## LiCd2AsI2 (I-4m2, No. 119)
r²SCAN+rVV10, with polar phonons by Feynman's polaron results
large-polaron mass m_pol (electrons): 0.200 m0

## Ga3AsS3 (Cm, No. 8)
r2SCAN results
formation energy per atom: -0.7 eV atom⁻¹

## Ti3Sb (Pm-3n, No. 223), double counting: fixed, kelvin: 600
PBEsol+DMFT at 600 K with a fixed double counting, paramagnetic results
DMFT bandgap Eg in the PM phase: 0.0 eV
DMFT mass enhancement: 1.3
coefficient of the T-linear electronic heat capacity per formula unit in DMFT: 23.1 mJ/(mol K²)
largest PM-state long-lived site magnetic moment along one axis calculated with DMFT: 0.3 μB
largest single-axis instantaneous local moment from dynamical mean-field theory: 1.70 μB
experimental value: Ti3Sb (A15, Pm-3n): band gap 0 eV (a metal, no gap)

## hexagonal Na3Sb
WC results
theoretical bandgap: 0.4 eV
experimental value: band gap 1.1 eV (α)

## CuPt-ordered GaAs0.5Sb0.5
PBE results
mean atomic volume: 27 Å³/atom

## ordered InTe0.5Se0.5 (Cm, No. 8), 2D slab, layer number N = 1
PET-OMat-S+D3(BJ) (machine-learned potential) results
cleavage energy Ecl: 0.3 J/m^2

## HfMnIr2 (Fm-3m, No. 225)
r2SCAN results
calculated density: 16.17 g/cm^3
cohesive energy per atom: 6.77 eV atom⁻¹
density of states at the Fermi energy: 0.19 per eV per atom

## B19 WIr (Pmma)
r2SCAN results
calculated density: 20.99 g/cm^3
cohesive energy per atom: 7.85 eV atom⁻¹
density of states at the Fermi energy: 0.59 per eV per atom

## MgGa2Se4 (P-3m1, No. 164)
HSE06+D3 results
theoretical bandgap: 1.4 eV
experimental value: MgGa2Se4 (defect chalcopyrite-like, tetragonal, I-4): band gap 2.96 eV (powder, 300 K, UV-Vis-NIR diffuse reflectance)

## SrCaZn4N4 (P-3m1, No. 164), anion: N
r2SCAN results
reaction energy for hydrolysis to NH3: -2.42 eV per H₂O

## solid solution of 5% Ge in Si grown at 700 °C and containing 10^16.1 Ga dopant atoms per cm³
VASP (PBEsol with hybrid band edges) results
log10 hole carrier concentration (cm-3): 16.10
common logarithm of the solubility per cubic centimeter: 19.01

## ThMnAsN (P4/nmm)
r²SCAN+rVV10 results
formation energy per atom: -1.5 eV atom⁻¹

## Cs2FeH5 (C2/m, No. 12)
r2SCAN results
mean atomic volume: 18 Å³/atom

## CsZn4As3 (P4/mmm, No. 123)
r2SCAN results
calculated density: 5.51 g/cm^3

## BaMnTc2O6 (P4_2mc, No. 105)
r²SCAN+U results
signed distance to the hull of all other phases (positive above): 86 meV/atom

## Li (Im-3m)
PBE results
DOS near EF (about ±0.2 eV): 0.479 states/eV per atom
average Fermi velocity: 8.390 10⁵ m/s

## ordered In0.25Ga0.75N (I-42m, No. 121)
PBEsol results
mean atomic volume: 12 Å³/atom

## Sc2C (P-3m1, No. 164)
PBEsol results
DOS near EF (about ±0.2 eV): 0.896 states/eV per atom
average Fermi velocity: 2.116 10⁵ m/s
C11: 189.1 GPa
C12: 61.67 GPa
C13: 16.53 GPa
C33: 136.0 GPa

## LiCoBO3 (P-1, No. 2), double counting: following, kelvin: 600
PBEsol+DMFT at 600 K results
magnetic-ion contribution to the states at the poorer edge of the DMFT gap (0 if there is no gap or a wide band sets it): 89 %
mean long-time local moment on cobalt in dynamical mean-field theory: 2.9 μB

## Ti Σ7(21-30) with P
VASP (PBEsol) results
excess energy per unit grain boundary area: 0.168 J/m^2
grain boundary segregation energy: -0.839 eV per solute
ΔE_seg of the most weakly bound solute: -0.839 eV
grain boundary expansion: 0.326 Å

## Rb2LiInF6 (Fm-3m, No. 225)
HSE06 results
theoretical smallest direct band-gap energy Eg,dir: 7.84 eV

## ullmannite-type IrSbSe
r2SCAN results
mean atomic volume: 20 Å³/atom

## RbLiS (P4/nmm, No. 129)
PBE results
calculated density: 2.86 g/cm^3
signed distance to the hull of all other phases (positive above): -12 meV/atom
cohesive energy per atom: 3.01 eV atom⁻¹

## Bi2InSe4I (R3m, No. 160)
r²SCAN+rVV10 results
calculated density: 6.79 g/cm^3
signed distance to the hull of all other phases (positive above): 17 meV/atom
cohesive energy per atom: 3.02 eV atom⁻¹